According to r²SCAN+U, Co3AsO6 (space group R3) has a formation energy per atom of -1.36 eV per atom.

At the DFT-r2SCAN level, BaMgPtZn2 (space group Imm2) shows a formation energy per atom of -0.47 eV per atom.

According to TPSS, cubic TiAl₃ has a formation energy per atom of -0.39 eV per atom. When TiAl3 (γ, I4/mmm) is measured, the formation enthalpy is -142.3 kJ/mol.

At the DFT-r2SCAN level, TiTa₃ (space group C2/m) shows a formation energy per atom of 0.03 eV per atom.

At the r²SCAN+rVV10 level, tsumoite (BiTe) shows a formation energy per atom of -0.23 eV per atom. Experiment gives it a formation enthalpy of -34 kJ/mol, or -0.1762 eV/atom (298 K, EMF of concentration cells).

According to DFT-r2SCAN, Ba4CaSn3O12 (space group Im-3m) has a formation energy per atom of -2.40 eV per atom.

At the DFT-r2SCAN level, RbPaV₂O₈ (space group P3̄m1) shows a formation energy per atom of -2.93 eV per atom.

According to DFT-r2SCAN, Ca₂Nb₂O₇ (space group P1̄) has a formation energy per atom of -3.14 eV per atom. In experiments on Ca2Nb2O7 (P21), the formation enthalpy is -3346 kJ/mol, or -3.153 eV/atom (298.15 K).

According to r²SCAN+U, Fe(VO)2(PO4)2 (space group P21/c) has a formation energy per atom of -2.41 eV per atom.

At the DFT-PBEsol level, Al₅InP₂As₄ (space group P3m1) shows a formation energy per atom of -0.41 eV per atom.

According to DFT-r2SCAN, Sc₂V₄Si₃C₃ (space group C2/c) has a formation energy per atom of -0.68 eV per atom.

According to DFT-r2SCAN, Sr2Ag3Au (space group Cm) has a formation energy per atom of -0.43 eV per atom.